DFT results

Crystal	Symmetry	System	Theory	Estimated energy of the Eu(II) 5d → 4f emission transition [eV]
KBa4B3N6	R-3m	site: Ba2	an estimate of the light of Eu²⁺ (r²SCAN+U ΔSCF and a learned potential's force constants, scaled to measurement)	1.96
double perovskite TaInBa2O6	-	-	an estimate of Eu²⁺'s light (r²SCAN+U ΔSCF and a learned potential's force constants, scaled to measurement)	3.15